Q: What does HSE06 give for Hf3GeC in Cmcm, No. 63?
A: The formation enthalpy is -0.87 eV/atom.

Task: estimate the revTPSS result for D023 zirconium trialuminide.
Answer: formation enthalpy -0.51 eV/atom
Measurements on it find a formation enthalpy of -206.4 kJ/mol, or -0.5348 eV/atom (D023 tetragonal (tI16), 298 K, solution calorimetry in liquid Al).

Q: What does r2SCAN give for Lu2In in P63/mmc, No. 194?
A: The formation enthalpy is -0.41 eV/atom.

Task: estimate the r2SCAN result for LaMgPt in P21/m, No. 11.
Answer: formation enthalpy -0.95 eV/atom

Q: What does r2SCAN give for B6TeO12 in R-3, No. 148?
A: The formation enthalpy is -2.15 eV/atom.

Task: estimate the r2SCAN result for Au2GaSn in Pmmn, No. 59.
Answer: formation enthalpy -0.15 eV/atom

Task: estimate the r2SCAN result for Fr3Ag2F9 in P-3m1, No. 164.
Answer: formation enthalpy -2.01 eV/atom

Q: What does r2SCAN give for Ca2ScPt4Ga3 in P-4m2, No. 115?
A: The formation enthalpy is -1.02 eV/atom.

Q: What does r2SCAN give for ScTi5N3 in Pmn21, No. 31?
A: The formation enthalpy is -1.41 eV/atom.

Q: What does HSE06 give for Ca2LaGaN in P4/mmm, No. 123?
A: The formation enthalpy is -0.72 eV/atom.

Q: What does r2SCAN give for Sr2Pt6GaGe in C2/m?
A: The formation enthalpy is -0.76 eV/atom.

Q: What does r2SCAN+U give for CaCoPoO5 in C2/c, No. 15?
A: The formation enthalpy is -1.61 eV/atom.

Q: What does optB86b-vdW give for Cu3N in Pm-3m?
A: The formation enthalpy is 0.26 eV/atom.
Experiment gives it a formation enthalpy of 75 kJ/mol, or 0.194 eV/atom (298 K).

Task: estimate the r2SCAN result for MgRuO4 in Pnc2, No. 30.
Answer: formation enthalpy -1.57 eV/atom

Task: estimate the PBE+U result for TbMnO3 in Pnma.
Answer: formation enthalpy -2.93 eV/atom

Q: What does r2SCAN give for Cs3Rb2CuSb2 in R-3m, No. 166?
A: The formation enthalpy is -0.50 eV/atom.

Q: What does r2SCAN+rVV10 give for Ba2GaTe4 in P21/m, No. 11?
A: The formation enthalpy is -1.36 eV/atom.

Q: What does r2SCAN+rVV10 give for ScO2 in Fm-3m?
A: The formation enthalpy is -2.83 eV/atom.

Task: estimate the r2SCAN+rVV10 result for Ba6PdN in C2/m, No. 12.
Answer: formation enthalpy -0.35 eV/atom

Task: estimate the MACE-MPA-0 (machine-learned potential) result for SrMgPd2 in R-3m.
Answer: formation enthalpy -0.62 eV/atom

Q: What does LAK give for FrCsPtH2 in P4/mmm (remark: doubtful: it includes the strain energy of another functional's geometry)?
A: The formation enthalpy is -0.48 eV/atom.

Q: What does r2SCAN give for La2ScGe2 in P4/mbm, No. 127?
A: The formation enthalpy is -0.88 eV/atom.

Q: What does r2SCAN-L give for Sn2Sb2STe4 in P-3m1, No. 164 (remark: doubtful: it includes the strain energy of another functional's geometry)?
A: The formation enthalpy is -0.21 eV/atom.

Task: estimate the r2SCAN result for Zr6InC in R-3, No. 148.
Answer: formation enthalpy -0.35 eV/atom

Task: estimate the HSE06 result for La3AsPSe in C2/c, No. 15.
Answer: formation enthalpy -2.01 eV/atom

Task: estimate the r2SCAN result for CaCu3Ga2Ru2O12 in Pn-3, No. 201.
Answer: formation enthalpy -1.50 eV/atom

Task: estimate the PBE result for rock salt ytterbium(II) telluride.
Answer: formation enthalpy -1.51 eV/atom

Q: What does HSEsol give for EuOs4Sb12 in Im-3, No. 204?
A: The formation enthalpy is -0.27 eV/atom.

Q: What does r2SCAN give for HfZrCoAs in P21/m, No. 11?
A: The formation enthalpy is -0.80 eV/atom.

Q: What does HSEsol give for Cs16Ag7Bi8IrBr48 in I4/m, No. 87?
A: The formation enthalpy is -1.21 eV/atom.

Q: What does r2SCAN give for CaTaIr2Al in I-4m2, No. 119?
A: The formation enthalpy is -0.74 eV/atom.

Q: What does HSE06 give for PdAuSn6 in R-3, No. 148?
A: The formation enthalpy is -0.10 eV/atom.